First-principles data

triuranium octaoxide (U₃O₈) (#65), +2.25% isotropic strain within the (010) plane
functional: r2SCAN
remark: doubtful
theoretical energy band gap: 0.00 eV
experiment: U3O8 (Amm2): band gap = 1.89 eV (film, UV-vis spectroscopy)

K4Ba4Hg4Bi3Sb (P-43m)
functional: SevenNet-l3i5 (machine-learned potential)
Voigt–Reuss–Hill shear modulus: 5.93 GPa
modulus of elasticity (Hill average): 16.19 GPa
largest normal-mode wavenumber at the simulation cell's Brillouin-zone center: 105.6 1/cm
ΔE_mix vs. F-43m KBaHgBi and F-43m KBaHgSb: -0.657 meV per atom
Hill-averaged Poisson ratio: 0.365
longitudinal acoustic velocity (polycrystalline average): 2.155 km/s

copper germanium selenide (Cu₂GeSe₃) (#43), under an applied pressure of 2 GPa
functional: PET-OMat-S (machine-learned potential)
mean atomic volume: 21.6 Å³ per atom
experiment: Cu2GeSe3 (Cc) at ambient pressure: volume = 21.48 Å³/atom (293 K, diffraction)

PbCuSF (#129)
functional: r2SCAN
density of states effective mass for electrons: 0.96 m₀
N_C (300 K): 2.4e+19 per cm³
ΔE to next CB: 0.83 eV
m_h: 1.3 m₀
valence-band density-of-states effective mass: 6.4 m₀
effective density of states in the valence band at 300 K: 4e+20 per cm³

diindium pentatelluride(I)
functional: LDA
theoretical energy band gap: 0.76 eV

InGa2Sc3N6 (Amm2), -1% biaxial strain in the (001) plane
functional: r2SCAN
unit-cell edge length a: 4.521 Å
b lattice parameter: 3.557 Å
cell parameter along the c axis: 19.04 Å
D_calc: 5.133 g/cc
mean distance to the closest neighbouring atom: 2.054 Å
shortest bond length from N to its first coordination sphere: 1.981 Å

NaAgCdS₂ (#156)
functional: PET-OMAD-S (machine-learned potential)
E_f: -0.60 eV/atom

IrBiSe (P213)
functional: r2SCAN
mean atomic volume: 21.3 Å³ per atom

glassy Ge₀.₂₆Te₀.₄₉S₀.₂₅
functional: r²SCAN+rVV10
remark: a learned potential made the glass
specific heat capacity in the harmonic approximation at 100 K: 0.193 J/g·K
specific heat capacity in the harmonic approximation at 150 K: 0.227 J/g·K
specific heat capacity in the harmonic approximation at 200 K: 0.245 J/g·K
specific heat capacity in the harmonic approximation at 250 K: 0.256 J/g·K
specific heat capacity in the harmonic approximation at 300 K: 0.262 J/g·K
specific heat capacity in the harmonic approximation at 400 K: 0.269 J/g·K

potassium metaborate (KBO₂) (#167), absolute temperature 300 K
functional: r2SCAN
100 × F_cubic/F_harmonic at classical thermal displacements: 15

La₃Al (#59)
functional: r2SCAN
mean Bader basin volume V_Bader of La: 29.7 Å3
mean Bader basin volume V_Bader of Al: 33.8 Å3

Ba₁₁In₆O₃ (#140), absolute temperature 300 K
functional: r2SCAN
phonon frequency at which cumulative κ_lat reaches 50% of the total: 23 1/cm
phonon frequency at which cumulative κ_lat reaches 90% of the total: 151 1/cm

cubic CdTe (110)/hexagonal CdSe (10-10) interface
functional: r²SCAN+rVV10
work of separation: 0.25 J m-2
shortest distance across the interface: 2.83 Å
interface dipole (ID): -0.32 eV

Sr₄CoTiO₈ (#65)
functional: r²SCAN+U
energy above hull (E_hull): 0.0 meV per atom
D_calc: 5.33 g/cc

Si₂(CN₂)N₂ (#41), H interstitial defect (Hᵢ), in the growth regime where the defect forms most readily
functional: r²SCAN with HSE06 band edges
ΔE_f(q = +1) with the Fermi energy at the VBM: -0.96 eV
ΔE_f(q = -1) with the Fermi energy at the VBM: 4.57 eV

Ag2ZnSiTe4 (I-42m)
functional: r2SCAN
net magnetic moment μ: 0.00 Bohr magnetons per atom

Hf2WB6 (P6/mmm)
functional: r2SCAN
mean Bader charge on hafnium atoms: 1.69 e
mean Bader charge on tungsten atoms: 1.00 e
mean Bader charge on boron atoms: -0.73 e

glassy Ge₀.₁₂Sb₀.₁₁Te₀.₇₂Se₀.₀₅
functional: r²SCAN+rVV10
remark: a learned potential made the glass; this method failed its lab check; its conductivities tend to be low
Allen–Feldman thermal conductivity κ_AF at T = 100 K: 0.132 W m-1 K-1
Allen–Feldman thermal conductivity κ_AF at T = 150 K: 0.136 W m-1 K-1
Allen–Feldman thermal conductivity κ_AF at T = 200 K: 0.138 W m-1 K-1
Allen–Feldman thermal conductivity κ_AF at T = 250 K: 0.138 W m-1 K-1
Allen–Feldman thermal conductivity κ_AF at T = 400 K: 0.139 W m-1 K-1
Allen–Feldman thermal conductivity κ_AF at T = 500 K: 0.139 W m-1 K-1

CrO(PO₄) (#62), double counting: following, kelvin: 600
functional: PBEsol+DMFT at 600 K
magnetic-ion share of the DOS at whichever edge of that gap has the smaller share: 61 %

BeSnPAs (#24)
functional: PBEsol
E_f: -0.19 eV/atom

C15 CaPt₂
functional: r2SCAN
Pt–Pt nearest-neighbor distance: 2.71 Å
Ca–Pt nearest-neighbor distance: 3.17 Å

MnFeSi₂ (#123)
functional: r²SCAN + SOC
orbital moment per Fe atom (M ∥ c): -0.003 Bohr magnetons
Fe orbital magnetic moment (spin quantization axis along a): -0.003 Bohr magnetons

Ba3Mg3Sb2AsH3 (R3)
functional: HISS
lowest zone-center optical phonon frequency (negative if imaginary): 67.92 1/cm

CoFeAlS₄ (#91)
functional: r2SCAN
E_f: -0.79 eV/atom

Sr₃ZnGa₃Si₂ (#189)
functional: PBEsol
lowest zone-center optical phonon frequency (negative if imaginary): 62.98 1/cm

Li₂CdGeO₄ (#31), H interstitial defect (Hᵢ)
functional: the study of a defect in DD-RSH-CAM (with r²SCAN's lattice and size correction)
depth of the defect donor level below the conduction band edge (DD-RSH-CAM functional): 0.44 eV
DD-RSH-CAM acceptor ionisation energy of the defect, measured from the valence band edge: 5.71 eV
DD-RSH-CAM depth of the defect's deepest level from the nearer band edge: 0.44 eV
H⁺ interstitial formation energy for E_F at the top of the valence band (DD-RSH-CAM, chemical potential set by H₂ gas): -3.49 eV

Pd₁₂AgBi₃ (#123)
functional: r2SCAN
Pd 4d partial density of states at the Fermi level per eV per Pd atom: 0.27
Ag 4d partial density of states at the Fermi level per eV per Ag atom: 0.079
Bi 6s partial density of states at the Fermi level per eV per Bi atom: 0.032
Bi 6p partial density of states at the Fermi level per eV per Bi atom: 0.28

ZnAlBS4 (I-4)
functional: r2SCAN
largest longitudinal piezoelectric stress constant: 0.15 C/m2
maximum longitudinal piezoelectric coefficient d_33*: 1.6 pC/N
highest piezoelectric d constant for shear deformation: 4.4 pC/N
magnitude of the hydrostatic piezoelectric coefficient d_h: 0.0 pC/N
largest longitudinal open-circuit electric field per unit uniaxial stress: 22.9 mV m/N
maximum thickness-mode electromechanical coupling coefficient k_t²: 0.2 %

AgPaS₃ (#26)
functional: r2SCAN
Ag–S nearest-neighbor distance: 2.52 Å
Pa–S nearest-neighbor distance: 2.58 Å

SnMoSe4 (Cm), at 4 GPa
functional: rev-vdW-DF2
mean density of states in a window of roughly ±0.2 eV centred on E_F: 0.393 states/eV per atom

Sr2Ir3PtGe4 (P-4m2)
functional: r2SCAN
bare Drude plasma energy: 3.66 eV
minimum unscreened ħω_p over polarizations: 2.04 eV
lowest volume plasmon energy E_p: 15.14 eV
Q_LSP (−ε′/ε″) at 633 nm: 0.57
opaque-surface solar absorptance α_sol: 38 %
T_vis of a 10 nm film: 35 %

Co₂NiAl (#225), uniaxial [111] strain of -1.6%
functional: MEAM (force field)
strain energy: 3.587 meV per atom
longitudinal stress in uniaxial tension (+) or compression (−): -6.607 GPa